DFT results

We ran HSEsol on orthorhombic Y3Co4As4 (space group Immm) and found that its computed band gap is 0.0 eV.
When monoclinic ordered Hf2AlSi0.5Ge1.5 (space group Cm) is calculated with r²SCAN, the computed band gap is 0.0 eV.
We ran GGA-PBEsol on the (100) surface of In4S3Se3 (space group C2) (4.9 Å film) and found that its computed band gap is 0.7 eV.
When monoclinic In2Ga2BAs5 (space group Cm) (uniaxial strain ε = -1% along [100]) is calculated with GGA-PBEsol (remark: doubtful: the gap is so narrow that the bands may be crossed or inverted), the computed band gap is 0.1 eV.
When Pd5NiGe4 (space group Pm) (+0.75% uniaxial strain along [100]) is calculated with HSE12s, the computed band gap is 0.0 eV.
We ran HSE on a (010)-oriented surface of monoclinic CdSiPAs (space group Cc) (8.1 Å slab) and found that its computed band gap is 1.4 eV.
We ran r²SCAN on HfFeIrAl (space group F-43m) and found that its computed band gap is 0.5 eV.
When Mg5Au4Ga4 (space group I4/m) is calculated with r²SCAN, the computed band gap is 0.0 eV.
We ran HSE06+D3 on monoclinic ordered In0.5Ga0.5Cl3 (space group C2) and found that its computed band gap is 5.2 eV.
We ran optB88-vdW on monoclinic KTlTeSe4 (space group Cm) ((001) in-plane biaxial strain of +2.4%, no out-of-plane cell relaxation) and found that its computed band gap is 0.7 eV.
We ran evGW0@r2SCAN on rhombohedral Ga4B3As7 (space group R3m) (-2% (0001) biaxial strain) and found that its computed band gap is 0.9 eV.
We ran HSE on BaZrN2 (space group P4/nmm) and found that its computed band gap is 2.1 eV. Experiment gives it a band gap of 1.97 eV (polycrystal, optical absorption edge).
When monoclinic Hf2TeSH2Br2 (space group Pm) is calculated with HSE06+D3, the computed band gap is 2.2 eV.
We ran r2SCAN+rVV10 on monoclinic Ba4GeBr3 (space group P2/c) and found that its computed band gap is 0.0 eV.
We ran HISS on Be2Zn5S7 (space group R3m) and found that its computed band gap is 4.3 eV.
When A15 W is calculated with LDA (VWN), the computed band gap is 0.0 eV. Experimentally, W (Pm-3n) has a band gap of 0 eV (β, a metal, no gap).
We ran HISS on a (11-20)-oriented surface of trigonal MnPbTeO6 (space group P312) (10.2 Å slab) (remark: not the ground state) and found that its computed band gap is 3.1 eV.
When Sn5S4Te (space group C2/m) (on the lattice of Pb5S4Te) is calculated with r2SCAN+rVV10 (remark: doubtful: the gap is so narrow that the bands may be crossed or inverted), the computed band gap is 0.0 eV.
When Mg2HgZn2Se5 (space group I-4m2) is calculated with HSE, the computed band gap is 1.9 eV.
When a (10-10) slab of Hf6Sb2As (thickness ≈ 13 Å, indices referred to the ordered cell, Zr substituted for the outermost Hf) is calculated with HISS, the computed band gap is 0.0 eV.
When monoclinic C7H5P (space group Pc) (uniaxial strain ε = -0.5% along [010]) is calculated with HSE06+D3 (remark: doubtful: the cell may not be fully relaxed), the computed band gap is 3.8 eV.
When Au2GeSSe2 (space group Cmc21) is calculated with evGW0@r2SCAN, the computed band gap is 1.9 eV.
We ran HSE on Sr2Pd3GeSb4 (space group P-4m2) and found that its computed band gap is 0.0 eV.
When hexagonal ZrSeS (space group P63mc) is calculated with HSE, the computed band gap is 1.4 eV. Experiment gives ZrSeS (alloy, P-3m1) a band gap of 1.32 eV (optical absorption).
When tetragonal ordered SrAu2Ge1.5Si0.5 (space group P-4m2) is calculated with HSE, the computed band gap is 0.0 eV.
When orthorhombic RbBeScS3 (space group Cmcm) is calculated with r²SCAN, the computed band gap is 2.4 eV.
We ran HSE on cubic Cs4TlMn3Br12 (space group Im-3m) and found that its computed band gap is 0.5 eV.
We ran HSE12s on the (110) surface of Ir4CoAl5 (space group P4/mmm) (6.3 Å film) and found that its computed band gap is 0.0 eV.
When trigonal CsKTeF6 (space group P312) is calculated with HSE, the computed band gap is 5.4 eV.
We ran HSE on MgSeO4 (space group Cmcm) and found that its computed band gap is 5.4 eV.
We ran HSE on the (11-20) surface of HgAsP (space group R3m) (5.1 Å film) and found that its computed band gap is 1.0 eV.
We ran r2SCAN+D3(BJ)-ATM+SOC on monoclinic Sb2SSe2 (space group C2/m) (remark: doubtful: the gap is so narrow that the bands may be crossed or inverted) and found that its computed band gap is 0.1 eV. When Sb2SSe2 (alloy, Pnma) is measured, the band gap is 1.25 eV (nanostructure, optical absorption).